* SrCO3(101) grown on Ca4P2O(001): r²SCAN+rVV10 with HSE06 band edges valence band offset ΔE_v (positive if lower in Ca4P2O) -4.20 eV, conduction band offset ΔE_c (positive if lower in Ca4P2O) 0.170 eV
* orthorhombic IrPtSi2 (No. 26): r²SCAN stiffness coefficient c11 316 GPa, stiffness coefficient c12 161 GPa, stiffness coefficient c13 125 GPa, stiffness coefficient c22 350 GPa, stiffness coefficient c23 127 GPa, stiffness coefficient c33 433 GPa
* P-3c1 Mg4Ta2O9(0001) on P63/mmc WSe2(0001): r²SCAN+rVV10 with HSE06 band edges valence band offset ΔE_v (positive if lower in WSe2) -0.93 eV, conduction band offset ΔE_c (positive if lower in WSe2) 3.54 eV
* monolayer phosphorene on Ti3C2Cl2: r²SCAN+rVV10 unrelaxed W_sep 0.281 J m⁻², sheet-to-surface distance 3.385 Å, contact work function 4.533 eV, E_vac(with sheet) − E_vac(without sheet) 0.097 eV
* monoclinic Nb3C3Sb (No. 8): r²SCAN volumetric mass density 7.49 g cm⁻³, formation energy with respect to competing phases 474 meV per atom, energy of cohesion 6.46 eV/atom, DOS at E_F 0.41 per eV per atom
* hexagonal Sc3Rh2IrSn3 (No. 189): r²SCAN absorption cross section per particle volume (C_abs/V) for a small sphere immersed in water, 400 to 700 nm 11 μm²/μm³, absorption cross section per particle volume (C_abs/V) for a small sphere immersed in water, 700 to 1350 nm 5.7 μm²/μm³
* orthorhombic ordered GaP0.25As0.25Sb0.5 (No. 25): LDA frequency of the lowest Γ-point optical mode (negative values denote imaginary frequencies) 54.91 cm-1
* monoclinic Pb3Se4 (No. 12): PBEsol atomic volume 29.4 Å³/atom
* orthorhombic Mg2Rh2In (No. 71): r²SCAN average net Bader charge per Mg atom 1.56 e, average net Bader charge per Rh atom -1.64 e, average net Bader charge per In atom 0.15 e
* monoclinic Y5ScN6 (No. 12): HISS calculated E_gap 1.61 eV
* SrAcAl3O7 (Cmm2): r²SCAN E_hull 0.0 meV per atom, energy of cohesion 6.44 eV/atom, volumetric mass density 5.02 g cm⁻³, ΔE_f with SOC -3.445 eV/atom
* orthorhombic LaBiF6 (No. 38), free holes: r²SCAN+SOC maximum power factor per unit relaxation time (PF/τ) at 300 K 21 ×10¹⁰ W/(m K² s), maximum power factor per unit relaxation time (PF/τ) at 600 K 35 ×10¹⁰ W/(m K² s), maximum power factor per unit relaxation time (PF/τ) at 900 K 39 ×10¹⁰ W/(m K² s)
* tetragonal BeZnSi2As4 (No. 82), CB electrons: HSE06+SOC thermoelectric power (TEP) at 900 K with doping of 1e+18 per cubic centimetre -652 μV K⁻¹, thermoelectric power (TEP) at 900 K with doping of 1e+19 per cubic centimetre -454 μV K⁻¹, thermoelectric power (TEP) at 900 K with doping of 1e+20 per cubic centimetre -262 μV K⁻¹, thermoelectric power (TEP) at 900 K with doping of 1e+21 per cubic centimetre -110 μV K⁻¹
* monoclinic Cs3LaNp2Te6 (No. 12): r²SCAN+rVV10 E_hull 0.0 meV per atom, energy of cohesion 4.17 eV/atom, volumetric mass density 5.90 g cm⁻³, ΔE_f with SOC -1.509 eV/atom
* cubic VSn4 (No. 229): r²SCAN absorption cross section per particle volume (C_abs/V) for a small sphere immersed in water, 400 to 700 nm 12 μm²/μm³, absorption cross section per particle volume (C_abs/V) for a small sphere immersed in water, 700 to 1350 nm 3.3 μm²/μm³
* monoclinic ordered Mg0.75Zn0.25Se0.75Te0.25 (No. 6), on the lattice of Cd3ZnSe3Te: PBEsol frequency of the lowest Γ-point optical mode (negative values denote imaginary frequencies) 48.88 cm-1
* orthorhombic BaLa2TiN4 (No. 63): r²SCAN+SOC (remark: The undoped crystal's own electrons and holes change the coefficient by 10 μV/K or more up to 10¹⁸ per cm³ at 900 K, and the second set's often at heavier doping and lower temperature too. Those values hang on the gap, and on giving electrons and holes the same relaxation time. r2SCAN usually makes a gap too narrow. HSE06 gives these bands a gap of 1.95 eV) a-axis electrical conductivity per relaxation time σ/τ of the undoped material at 900 K 0.0062 ×10¹⁸ per Ω m s, intrinsic electrical conductivity in the b direction divided by the relaxation time at 900 K 0.0039 ×10¹⁸ per Ω m s, relaxation-time-normalized electrical conductivity of the undoped crystal parallel to the c axis at 900 K 0.0040 ×10¹⁸ per Ω m s
* L12 Ni3Si: vdW-DF3-opt2 D(E) averaged from about 0.4 eV below to about 0.4 eV above E_F 0.626 states/eV per atom
* rhombohedral Bi2(SO4)3 (No. 167): r²SCAN average electron effective mass 0.75 mₑ
* monoclinic Ni5Cu7 (No. 12): r²SCAN ⟨V_Bader⟩(Ni) 11.0 Å³, ⟨V_Bader⟩(Cu) 10.9 Å³
* monoclinic Y2In3Si2 (No. 12): r²SCAN plasma frequency ω_p 4.26 eV, root-mean-square Fermi velocity 7.62 ×10⁵ m/s, interconnect figure of merit ρλ 21.5 ×10⁻¹⁶ Ω m², ħω_p,min 3.81 eV, ħω_p (max) 4.57 eV, resistivity–mean free path product along the best axis 19.1 ×10⁻¹⁶ Ω m²
* triclinic Bi25GaO39 (No. 1), F-for-O substitution, site 1a at 0.97 0.59 0.1, in the growth that favours it most: r²SCAN with HSE06 band edges formation energy (E_F = E_g/2) -0.22 eV
* monoclinic AcRhF7 (No. 4): r²SCAN ⟨V_Bader⟩(Rh) 10.5 Å³, ⟨V_Bader⟩(Ac) 20.9 Å³, ⟨V_Bader⟩(F) 14.9 Å³
* monoclinic KGaTe2 (No. 15): r²SCAN+rVV10 average electron effective mass 0.43 mₑ
* monoclinic Ba6PtAs2 (No. 12): r²SCAN+rVV10 arsenic electric field gradient (EFG) asymmetry parameter 0.06
* post-perovskite MgGeO3 (No. 63), +1% biaxial strain in the (001) plane, other dimensions held: LAK hole effective mass (harmonic mean over directions) 1.601 mₑ, E_strain 2.275 meV per atom, mean in-plane stress (negative in compression) 4.447 GPa
* tetragonal ordered Cr2Ga0.5Al0.5 (No. 123): r²SCAN partial DOS of Cr 3d states at E_F per eV and Cr atom 0.23, partial DOS of Ga 4s states at E_F per eV and Ga atom 0.006, partial DOS of Ga 4p states at E_F per eV and Ga atom 0.024, partial DOS of Al 3p states at E_F per eV and Al atom 0.019
* Tl4PbI6 (Pbam): HSE06 calculated E_gap 2.81 eV [observed: band gap = 2.35 eV (295 K, optical absorption edge)]
* InSCl (P21/c): r²SCAN+rVV10 monolayer thickness excluding van der Waals radii 3.06 Å, bulk interlayer spacing 5.95 Å, closest interlayer contact distance 3.70 Å
* Cu6AuGa2 (Immm): r²SCAN ⟨V_Bader⟩(Cu) 12.3 Å³, ⟨V_Bader⟩(Au) 19.5 Å³, ⟨V_Bader⟩(Ga) 14.0 Å³
* rhombohedral Ca3In2(SeO3)6 (No. 167): r²SCAN EFG tensor eigenvalue V_zz for Ca 1.41 ×10²¹ V/m², calcium electric field gradient (EFG) asymmetry parameter 0.22, magnitude of the Ca quadrupole coupling constant 1.39 MHz, highest nuclear quadrupole resonance frequency of calcium 0.296 MHz, EFG tensor eigenvalue V_zz for Se -36.3 ×10²¹ V/m², selenium electric field gradient (EFG) asymmetry parameter 0.14
* tetragonal CuNOF4 (No. 108): the Bethe-Salpeter equation for an X-ray absorption spectrum (on r²SCAN's bands) Bethe–Salpeter O 1s photoabsorption cross section at the lowest-energy peak 9.94 Mb